{"compound": "Ba3LaYS6", "space_group": "#167", "system": "at 600 K", "method": "r²SCAN+rVV10", "lattice thermal conductivity within one 100 nm grain (a) [W/(m K)]": 0.68, "lattice thermal conductivity within one 100 nm grain (b) [W/(m K)]": 0.68, "lattice thermal conductivity within one 100 nm grain (c) [W/(m K)]": 1.1}
{"compound": "InxGa1−xN (x = 0.0625)/In0.25Al0.4375Ga0.3125N interface (substrate: In0.0625Ga0.9375N(0001))", "method": "HSE06 with spin–orbit coupling", "calculated first layer's gap [eV]": 2.942}
{"compound": "CaBi6V4O20", "space_group": "P-1", "system": "Ca on Bi's site, site 2i at 0.42 0.79 0.07", "method": "r²SCAN with HSE06 band edges", "remark": "further charges may be stable", "transition level below conduction band (+1/-1) [eV]": 3.67}
{"compound": "ZnHfSiO5", "space_group": "#15", "method": "r²SCAN", "lowest optical phonon at the zone centre (negative if imaginary) [cm⁻¹]": -114.6, "mean electronic relative permittivity": 3.320, "long-wavelength refractive index (mean over directions)": 1.822}
{"compound": "GaAlNSb", "space_group": "Cc", "method": "r²SCAN", "calculated smallest direct gap [eV]": 1.051}
{"compound": "KBOF2", "space_group": "P21/c", "system": "S on F's site, site 4e at 0.09 0.72 0.37, in the growth that favours it most", "method": "r²SCAN with HSE06 band edges", "formation energy with Fermi level in mid gap [eV]": 1.98}
{"compound": "Cu2GaAlS3Se", "space_group": "#1", "system": "on the lattice of Cu2InAlS3Se", "method": "HSE", "calculated smallest direct gap [eV]": 2.109}
{"compound": "LiBa2AgSb2", "space_group": "#187", "method": "vdW-DF-cx", "calculated smallest direct gap [eV]": 0.736}
{"compound": "MnRhCoAl", "space_group": "#216", "method": "DFT-LDA", "density of states within about 0.2 eV of the Fermi level [states/eV per atom]": 0.501, "mean Fermi velocity [10⁵ m/s]": 1.655, "spin polarisation near the Fermi level [%]": 89.10, "largest spin moment on one atom [μB]": 2.830}
{"compound": "LaYGeMoO8", "space_group": "I-4", "method": "MACE-MPA-0 (machine-learned potential)", "remark": "doubtful: the cell and its end members may not have kept one structure", "energy of mixing from La2GeMoO8 and Y2GeMoO8 in the I-4 structure [meV/atom]": 14.13}
{"compound": "Li6Nb2O7", "space_group": "#2", "method": "HSE06 with spin–orbit coupling", "undoped Seebeck coefficient (900 K) [μV/K]": 58}
{"compound": "kotulskite (palladium monotelluride)", "space_group": "#194", "method": "PET-OMAD-S (machine-learned potential)", "volume [Å³ per atom]": 21, "experiment": "volume 21.17 Å³/atom (diffraction)"}
{"compound": "BaSi2P2", "space_group": "P42mc", "system": "Se on P's site", "method": "HSE", "transition level above valence band (+1/0) [eV]": 1.30, "transition level below conduction band (+1/0) [eV]": 0.04, "transition level above valence band (0/-1) [eV]": 1.31, "transition level below conduction band (0/-1) [eV]": 0.03}
{"compound": "Ba2GdInSe5", "space_group": "#36", "method": "HSE06+D3", "calculated band gap [eV]": 2.0, "experiment": "band gap 2.24 eV (diffuse reflectance)"}
{"compound": "double perovskite barium indium niobate", "method": "r²SCAN", "rms displacement along one axis at 298 K (Ba) [Å]": 0.082, "rms displacement along one axis at 298 K (In) [Å]": 0.056, "rms displacement along one axis at 298 K (Nb) [Å]": 0.055, "rms displacement along one axis at 298 K (O) [Å]": 0.094}
{"compound": "TiRhIrGa", "space_group": "#119", "method": "r²SCAN", "volume [Å³ per atom]": 14}
{"compound": "Sc8CoAl2", "space_group": "#71", "method": "r²SCAN", "remark": "metallic, and in good metals electrons carry most of the heat", "bulk over shear modulus": 1.55, "longitudinal sound speed [km/s]": 6.10, "transverse sound speed [km/s]": 3.59, "mean sound speed [km/s]": 3.98, "Debye temperature [K]": 429, "minimum lattice thermal conductivity [W/(m K)]": 0.97}
{"compound": "Ga2MoO4(SeO3)2", "space_group": "#62", "method": "r²SCAN", "electrons per atom (filled shells, Ga 4s)": 0.5, "band centre from the valence band top (filled shells, Ga 4s) [eV]": -6.12, "electrons per atom (filled shells, Ga 4p)": 0.8, "band centre from the valence band top (filled shells, Ga 4p) [eV]": -4.24, "electrons per atom (filled shells, Mo 4d)": 3.4, "band centre from the valence band top (filled shells, Mo 4d) [eV]": -3.57}
{"compound": "Co2Ti3V(PO4)6", "space_group": "#1", "method": "r²SCAN+U", "distance to the next valence band of its spin [eV]": 0.55, "distance to the valence top of the other spin [eV]": 2.38}
{"compound": "BaY2ZnO5", "space_group": "#62", "system": "holes", "method": "HSE06 with spin–orbit coupling", "Seebeck coefficient at 600 K (doping 1e+18 per cm³) [μV/K]": 673, "Seebeck coefficient at 600 K (doping 1e+19 per cm³) [μV/K]": 475, "Seebeck coefficient at 600 K (doping 1e+20 per cm³) [μV/K]": 280, "Seebeck coefficient at 600 K (doping 1e+21 per cm³) [μV/K]": 98}
{"compound": "Ca2InBi5", "space_group": "#139", "method": "r²SCAN+rVV10", "elastic constant (C11) [GPa]": 65.6, "elastic constant (C12) [GPa]": 39.0, "elastic constant (C13) [GPa]": 44.2, "elastic constant (C33) [GPa]": 50.9, "elastic constant (C44) [GPa]": 18.7, "elastic constant (C66) [GPa]": 4.5}
{"compound": "chalcopyrite BeSiSb2", "space_group": "I-42d", "method": "HSEsol", "remark": "without LO-TO splitting", "highest zone-center phonon [cm⁻¹]": 523}
{"compound": "Ca6Zn16N", "space_group": "#229", "method": "r²SCAN", "permittivity at 633 nm (ε1)": -13, "permittivity at 633 nm (ε2)": 21}
{"compound": "Li6CdIn", "space_group": "#38", "method": "r²SCAN", "mean Bader basin volume (Li) [Å³]": 4.2, "mean Bader basin volume (Cd) [Å³]": 58.1, "mean Bader basin volume (In) [Å³]": 62.3}